Simulation summary

alpha-TeO2 (P41212) | hybrid DFT (HSE06) | calculated direct band gap 4.20 eV | calculated E_gap with SO coupling 4.06 eV | mass per unit volume 5.75 g/cm^3 | decomposition energy (negative if stable) 12 meV atom⁻¹; vs experiment: smallest direct gap 3.79 eV (alpha-TeO2 (paratellurite), powder, diffuse reflectance spectroscopy), optical gap 3.5 eV, density 6.043 g/cm³ (paratellurite, from unit cell)
BaSr3Si8 (No. 155) | r²SCAN+rVV10 | E_f -0.45 eV atom⁻¹
CsV2HS2 (No. 123), transition: Néel | r²SCAN linear response, Monte Carlo | Néel temperature from linear-response theory 779 K
GaP, at 1 GPa | GW (G0W0 from PBE) | calculated electronic band gap 2.17 eV; vs experiment: GaP (sphalerite, F-43m) at ambient pressure: band gap 2.24 eV (298 K)
KRa2IO6 (No. 12) | DFT (r2SCAN) | energy required to liberate one O2 molecule 2.71 eV per molecule | relative mass loss Δm/m0 for the first O2 release step 9.0 %
BaGeSe3 (No. 36) | r²SCAN+rVV10 | lowest optic-mode frequency ω_opt,min -34 1/cm | frequency of the highest optical mode at the Γ point (LO–TO splitting included) 326 1/cm
ZrWAlC (No. 187) | PET-OMAD-S (machine-learned potential) | C44 120.7 GPa | Poisson's ratio (Voigt–Reuss–Hill average) 0.243 | longitudinal wave speed cL in a polycrystal 5.751 km s⁻¹ | transverse elastic wave velocity in the polycrystal 3.350 km s⁻¹ | elastic Debye temperature θD 452.0 K
BiNiO3 (No. 6) | r²SCAN+U | mass per unit volume 9.02 g/cm^3 | decomposition energy (negative if stable) 33 meV atom⁻¹
Li6Cd3As4 (No. 160) | DFT (r2SCAN) | G 33 GPa | Young's modulus (Y) 81 GPa
LiBeGe (P-6m2) | DFT-PBEsol | net magnetic moment μ 0.00 Bohr magnetons per atom
MoSeTe (No. 62), two-dimensional crystal, 2 layers | DFT (LDA) | energy of cleavage 0.37 J/m²
TlYS2 (R-3m) | r²SCAN+rVV10 | calculated electronic band gap 1.73 eV